Calculations on SrRuPF [#129] with r²SCAN yield a states at the Fermi level of 0.24 per eV per atom.

With r²SCAN, we obtain for La2ScGaO6 [P21/c] (at 600 K) a median free path (heat carriers) of 24 nm, a median speed (heat carriers) of 3.2 km/s and a median lifetime (heat carriers) of 7.9 ps.

With HSE06 with spin–orbit coupling, we obtain for conduction electrons in CuN3 [#141] a highest power factor over relaxation time (with a coefficient of at least 100 microvolt per K, 300 K) of 4.5 ×10¹⁰ W/(m K² s).

With WC, we obtain for LiAlTe2 [#156] a theoretical band gap of 0.63 eV.

Calculations on L12 TaRh3 [#221] (uniaxially strained by -2.4% along [001]) with HSE yield a density of states within about 0.2 eV of the Fermi level of 0.334 states/eV per atom, a mean Fermi velocity of 7.038 10⁵ m/s, an energy relative to the unstrained cell of 9.474 meV/atom and a uniaxial stress, positive in tension of -8.434 GPa.

Calculations on FeCo15Ni4 [P4/mmm] with PET-OMat-S (machine-learned potential) yield a formation energy of 0.01 eV/atom.

With r²SCAN, we obtain for Gd2Cu(SeO3)4 [#14] a nearest neighbours (Se–O) of 1.68 Å, a nearest neighbours (Cu–O) of 1.91 Å and a nearest neighbours (Gd–O) of 2.39 Å.

Calculations on the In4Se(210) surface [#87] with r2SCAN+rVV10 yield a work function of 3.96 eV.

Calculations on the PbZrO3(0001) surface [#148] (top layer Pb, then 3 O) with r2SCAN+rVV10 yield an outer atoms move out from slab middle (Pb) of -0.01 Å.

Calculations on Cs2FeVS4 [#70] with r2SCAN+rVV10 yield a hole mass (along a) of 8.6 m_e.

Calculations on Al [P31m] with r²SCAN (remark: doubtful) yield a density of states within about 0.4 eV of the Fermi level of 0.437 states/eV per atom.

With r²SCAN, we obtain for Hf6O [#162] a unscreened plasma energy of free electrons of 3.14 eV, a least unscreened plasma energy over polarisations of 2.54 eV, a lowest plasmon of 9.32 eV, a sunlight absorbed by an opaque piece of 45 %, a daylight through a 10 nm film of 20 % and a width of hyperbolic range of 0.00 eV.

Calculations on OsPt2 [#164] with optB86b-vdW yield a density of 21.54 g/cm³, an energy above competing phases of 90 meV/atom and a states at Fermi level of 1.16 per eV per atom.

Calculations on a complex of a gallium dopant on a silicon site and a phosphorus dopant on a carbon site in 4H-SiC with HSE yield a net spin moment (charge 0) of 0 μB.

Calculations on GaAlS3 [Cmc21] (at 600 K) with r2SCAN+rVV10 yield a lattice thermal conductivity within one 100 nm grain (a) of 4.5 W/(m K), a lattice thermal conductivity within one 100 nm grain (b) of 0.52 W/(m K) and a lattice thermal conductivity within one 100 nm grain (c) of 4.0 W/(m K).

With r²SCAN, we obtain for TaRhCu4 [#216] a volume of 12.6 Å³/atom.

With r2SCAN+rVV10 with HSE06 band edges, we obtain for Fd-3m Bi2Ru2O7(110) on P-4m2 InGaAs2(100) [zincblende (110)] (remark: this method failed a lab check: a barrier's change between two metals on one substrate) an electron barrier of 0.01 eV and a hole barrier of 0.55 eV.

With r²SCAN, we obtain for laurionite-type Ba(OH)Cl a nearest neighbours (O–H) of 0.97 Å, a nearest neighbours (H–Cl) of 2.39 Å and a nearest neighbours (Ba–O) of 2.62 Å.

With r²SCAN, we obtain for CdTe [#181] a Frohlich mass (hole) of 0.32 m_e and a Frohlich mass (electron) of 0.072 m_e.

Calculations on Sc2Ir6C [#225] with r²SCAN yield a states at Fermi level with spin-orbit coupling of 0.31 per eV per atom and a cohesive energy with spin-orbit coupling of 6.63 eV/atom.

As measured, FeSi (P213) has a shear modulus of 116.5 GPa (ultrasonic interferometry with synchrotron X-rays) and a Young's modulus of 312 GPa (polycrystal, 273 K, flexural resonance). Calculations on FeSi [#221] with GGA-PBEsol yield a shear modulus of 126 GPa and a Young's modulus of 326 GPa.

With HISS, we obtain for FeRhCoSi [#216] a volume of 12.3 Å³/atom.

With r²SCAN, we obtain for Dy2O2S [#164] an electron density of states mass of 1.0 m_e, an effective density of conduction states at 300 K of 2.7e+19 per cm³, a distance to the next conduction band of 2.24 eV, a hole mass of 1.1 m_e, a hole density of states mass of 2.8 m_e and an effective density of valence states at 300 K of 1.2e+20 per cm³.

Calculations on ScVO4 [#63] with SevenNet-0+D3(BJ) (machine-learned potential) yield a lowest optical phonon at the zone centre (negative if imaginary) of 131.6 cm⁻¹.